{"compound": "TlBi2", "space_group": "Cmmm", "method": "r²SCAN", "net magnetization [μ_B/atom]": 0.00}
{"compound": "ZrVC2", "space_group": "P4/mmm", "method": "LDA", "V/N [Å³/atom]": 10.6}
{"compound": "Th2O3Se", "space_group": "P4/nmm", "method": "HSE06", "theoretical direct band gap [eV]": 2.07}
{"compound": "Li5Ni3O8", "space_group": "Cm", "method": "HSE06", "net magnetization [μ_B/atom]": 0.00}
{"compound": "CsRbCl2", "space_group": "P4/mmm", "method": "PBE+D3(BJ)", "remark": "doubtful", "harmonic mean of the directional hole effective masses [m_0]": 1.411}
{"compound": "CaSn2P2", "space_group": "R-3m", "method": "r2SCAN+rVV10", "V/N [Å³/atom]": 24.2}
{"compound": "SbAs3S6", "space_group": "Pc", "method": "HSE06", "theoretical direct band gap [eV]": 2.61}
{"compound": "Cs3KF4", "space_group": "Pm-3m", "method": "PBEsol", "orientationally averaged electronic relative permittivity ε_r,∞": 2.323, "isotropically averaged refractive index n(λ → ∞)": 1.524, "birefringence Δn (n_e − n_o)": 0.000}
{"compound": "BF3", "space_group": "P4_12_12", "method": "HSE06", "theoretical direct band gap [eV]": 10.90}
{"compound": "ThNiGe", "space_group": "F-43m", "system": "temperature: 300", "method": "Boltzmann equation in PET-OMat (on a structure that the potential relaxed and DFT didn't)", "phonon mean-free-path at a normalised accumulated thermal conductivity of 0.5 at 300 K (Peierls–Boltzmann equation, ML interatomic potential) [nm]": 27.9}
{"compound": "MgCu3Al4Sn", "space_group": "I-4m2", "method": "r2SCAN, from the optical spectrum", "ħω_p (Drude) [eV]": 6.63}
{"compound": "NaLi2PdAu2", "space_group": "P4/mmm", "method": "r²SCAN", "theoretical density [g/cm³]": 9.49, "ΔE vs. competing phases [meV atom⁻¹]": 59, "atomization energy per atom [eV atom⁻¹]": 2.93, "D(E_F) [per eV per atom]": 0.22}
{"compound": "Pd", "space_group": "Fm-3m", "system": "+1.5% biaxial strain in the (001) plane", "method": "MEAM (force field)", "V/N [Å³/atom]": 14.8, "experiment": "unstrained Pd (Fm-3m): volume 14.75 Å³/atom (diffraction)"}
{"compound": "Hg2SO4", "space_group": "C2", "method": "HSE06", "theoretical energy gap [eV]": 3.79}
{"compound": "HfSnGeSiSe8", "space_group": "P2", "method": "optB88-vdW", "remark": "doubtful: it includes the strain energy of another functional's geometry", "ΔH_f [eV atom⁻¹]": -0.40}
{"compound": "zinc-blende ZnSe", "space_group": "F-43m", "system": "-2.4% biaxial strain in the (001) plane", "method": "PBEsol", "incompressibility [GPa]": 72, "experiment": "unstrained ZnSe (F-43m): bulk modulus 62.4 GPa"}